DFT results

Compound; Space group; Functional; Volume per atom [Å³/atom]; experiment
CoHf2Pd; Amm2, #38; PET-OMat-S (machine-learned potential); 17.3; -
CsYZnSe3; Cmcm; rVV10; 30.5; volume = 29.82 Å³/atom (153 K, diffraction)